crystal, symmetry, case, theory, remark, result, lab value
C4H14Br2N2, "P21/c, no. 14", -, HSE06, -, calculated energy gap 6.13 eV, -
CsCu2TcI8, C2/m, -, r2SCAN+U+rVV10, -, size of the spin moment per technetium atom with spin-orbit interaction included 2.13 μB, -
YGaO3, C2/c, -, r2SCAN, -, energy spacing of the two uppermost valence bands 0.16 eV, -
Y6GeC2S3, C2/m, -, r2SCAN, -, stiffness matrix element C46 -5.5 GPa, -
Ruddlesden–Popper Sr4Ti3O10, -, "(001) plane strained biaxially by +1%, remaining dimensions unchanged", PBEsol, -, frequency of the lowest Γ-point optical mode (negative values denote imaginary frequencies) -95.13 1/cm; mean clamped-ion dielectric constant 5.657; long-wavelength index of refraction (isotropic average) 2.378; birefringence (ne − no) -0.043, "unstrained Sr4Ti3O10 (I4/mmm): electronic permittivity 4.7 (powder, infrared reflectivity fit)"
Cu2ZnO4, "P-1, no. 2", -, r2SCAN shifted to the HSE06 gap, -, calculated offset of the absorption onset above the band gap 0.25 eV; direct optical absorption onset E_onset at 10 μm⁻¹ 2.41 eV; α at 589 nm (direct transitions only) 2.8 per μm; theoretical maximum power conversion efficiency of a 0.5 μm thick solar cell from direct absorption 19.3 %, -
CaCd3F8, "Pm-3m, no. 221", -, r2SCAN, -, formation energy per atom -2.93 eV atom⁻¹, -
CaAu5Al2, "Immm, no. 71", -, r2SCAN, -, "lightness in the CIE L*a*b* color space 90; a* coordinate in CIELAB color space -3; CIELAB b* (+ yellow, − blue) 3; metric chroma C*ab 4", -
BaAg2SnTeS3, "P1, no. 1", -, r2SCAN+rVV10, -, conduction-band effective mass at 6° from [101] 0.22 m0; conduction-band effective mass at 5° from [011] 0.31 m0; conduction-band effective mass at 5° from [110] 0.46 m0, -
La6SiP4, "Cmcm, no. 63", -, r2SCAN+rVV10, -, calculated energy gap 0.00 eV, -
BeCl2, "I41/acd, no. 142", -, r2SCAN, -, shortest Be–Cl distance 2.02 angstrom, -
Sc5NbN6, C2/m, -, r2SCAN, -, theoretical density 4.99 g/cm³; decomposition energy (negative if stable) 23 meV atom⁻¹; energy of cohesion 6.66 eV atom⁻¹; DOS at EF 0.22 per eV per atom, -
Tl3Pu2Br8, "C2/m, no. 12", -, r2SCAN+U, -, saturation magnetization 0.25 T; spin polarization at EF 100 %, -
Sr2ZnSbAs, "Cmc21, no. 36", -, r2SCAN+rVV10, -, conduction-band effective mass along b 0.15 m0; c-axis electron effective mass 0.17 m0; me* along a 0.18 m0, -
Hf5Os4Co, "P4/mmm, no. 123", +1.5% isotropic strain within the (001) plane, PBEsol, -, mean density of states in a window of roughly ±0.2 eV centred on EF 0.352 states/eV per atom; mean in-plane normal stress in the tension-positive convention 6.591 GPa, -
alpha-Si3N4, "P31c, no. 159", -, r2SCAN with HSE06 band edges, only lower bounds, p-type doping limit above the VBM -0.29 eV; n-type Fermi-level limit below the conduction band edge 0.68 eV, -